compound  symmetry  method  remark  result  measured
KAgTe  P63/mmc  HSE06  -  calculated E_g^dir 1.42 eV  -
monoclinic Li2HfO3  C2/c, #15  HSE06  -  calculated E_g^dir 6.13 eV; bandgap calculated with spin–orbit coupling (SOC) 6.04 eV; mass density 6.65 g/cm^3; energy above the lowest-energy combination of other phases 5 meV/atom  Li2HfO3 (Cc): density = 6.54 g/cm³ (directly measured, not X-ray density)
rhombohedral BiSbSeS2  R3m, #160  HSE06  -  calculated E_g^dir 1.12 eV  -
tetragonal MgSO4  I-4, #82  HSE06  -  calculated E_g^dir 7.38 eV; mass density 1.88 g/cm^3; energy above the lowest-energy combination of other phases 13 meV/atom  MgSO4 (orthorhombic, Cmcm): density = 2.96 g/cm³
monoclinic CrO(AsO4)  Cc, #9  r²SCAN+U  -  calculated E_g^dir 1.93 eV  -
orthorhombic ordered MnSe0.5S0.5  Pmmn, #59  HSE06  -  calculated E_g^dir 2.05 eV  -
cubic LiTaIrIn  F-43m, #216  HSE06  -  calculated E_g^dir 1.97 eV  -
orthorhombic BeCO3  Pma2, #28  r²SCAN0  -  calculated E_g^dir 9.36 eV; mass density 2.28 g/cm^3; energy above the lowest-energy combination of other phases 7 meV/atom  -
hexagonal H2Si2O3  P6mm, #183  HSE06  -  calculated E_g^dir 8.06 eV  -
trigonal ordered ZnSnAs0.5P1.5  P3m1, #156  HSE06  -  calculated E_g^dir 0.36 eV  -
orthorhombic ordered Na0.5Li0.5AlSe2  Amm2, #38  HSEsol  -  calculated E_g^dir 2.64 eV; mass density 3.58 g/cm^3; energy above the lowest-energy combination of other phases 37 meV/atom  -
monoclinic LiAlSi2N4  Pc, #7  PBE  -  calculated E_g^dir 4.61 eV  -
rhombohedral Tl3SbS3  R3m, #160  HSE06  -  calculated E_g^dir 2.10 eV  -
cubic Fr2BeOs(CN)6  Fm-3m, #225  HSE06  -  calculated E_g^dir 5.49 eV  -
orthorhombic Cs2Pd2TeSe4  Fmmm, #69  HSE06  -  calculated E_g^dir 1.17 eV  -
CsLaS2  R-3m  HSE06  -  calculated E_g^dir 3.53 eV  -
rhombohedral CsGdO2  R-3m, #166  r²SCAN  -  calculated E_g^dir 3.02 eV  -
Na2Ni3O6  C2/m  HSE06  -  calculated E_g^dir 2.19 eV; mass density 4.64 g/cm^3  -
tetragonal Rb2CoF4  I4/mmm, #139  r²SCAN+rVV10  -  calculated E_g^dir 1.82 eV  -
tetragonal AgAlSiTe4  I-4, #82  HSE06  -  calculated E_g^dir 2.33 eV; bandgap calculated with spin–orbit coupling (SOC) 1.90 eV  -
tetragonal LiCaAlF6  P42nm, #102  HSE06  -  calculated E_g^dir 9.58 eV; mass density 2.89 g/cm^3; energy above the lowest-energy combination of other phases 53 meV/atom  LiCaAlF6 (P-31c): optical gap = 11.07 eV (VUV absorption edge at 112 nm); LiCaAlF6 (colquiriite, P-31c): density = 2.95 g/cm³ (calculated from X-ray cell)
rhombohedral SnP2S6  R3, #146  HSE06+D3  -  calculated E_g^dir 2.44 eV; mass density 3.20 g/cm^3; energy above the lowest-energy combination of other phases -45 meV/atom  -
orthorhombic CsTaB2O6  Pmn21, #31  HSE06  -  calculated E_g^dir 5.37 eV; mass density 4.89 g/cm^3; energy above the lowest-energy combination of other phases -35 meV/atom  -
monoclinic TlTaOCl4  C2/m, #12  r²SCAN+rVV10  -  calculated E_g^dir 2.77 eV  -
dolomite-type Mg0.5Cd0.5CO3  R-3, #148  r²SCANh  -  calculated E_g^dir 6.30 eV; mass density 4.17 g/cm^3; energy above the lowest-energy combination of other phases -6 meV/atom  -
orthorhombic TbBiTe3  Fddd, #70  HSE06  4f levels left out  calculated E_g^dir 0.95 eV  -
KSbAs  C2/m  HSE06  -  calculated E_g^dir 1.21 eV  -
orthorhombic FeSBr  Pmn21, #31  r²SCAN+rVV10  -  calculated E_g^dir 0.96 eV  -
tetragonal TlSnF3  P4/nmm, #129  HSE06  -  calculated E_g^dir 4.10 eV; bandgap calculated with spin–orbit coupling (SOC) 3.88 eV  -
orthorhombic Tl2VBr5  Cmcm, #63  r²SCAN+U+rVV10  -  calculated E_g^dir 1.33 eV  -
K2Zr3OF12  R-3m  HSE06  -  calculated E_g^dir 7.66 eV  -
monoclinic CaMn3GeO8  Cm, #8  r²SCAN  -  calculated E_g^dir 1.50 eV  -